DFT results

DFT (r2SCAN) run on SnPt₆Ni₅ [No. 71] finished: volume = 14 Å³/atom
hybrid DFT (HSE06) run on CoCsO₂ [No. 129] (remark: not the ground state) finished: volume = 18 Å³/atom
DFT (r2SCAN) run on LiCu₂BP₂O₁₀H₂ [No. 15] finished: volume = 10 Å³/atom; vs measured: volume 9.64 Å³/atom (296 K, diffraction)
SOGGA run on SnLiAs [No. 166], (101̄0)-plane biaxial strain: -1% finished: volume = 21 Å³/atom
DFT (r2SCAN) run on Mg2WRh5B2 [P4/mbm] finished: volume = 13 Å³/atom
DFT (PBE) run on rutile NiF₂ [No. 136] finished: volume = 12 Å³/atom; vs measured: volume 11.11 Å³/atom (diffraction)
DFT (r2SCAN) run on La2FeN2 [I4/mmm] finished: volume = 18 Å³/atom
DFT (r2SCAN) run on Cr₆CaGe₆ [No. 38] finished: volume = 16 Å³/atom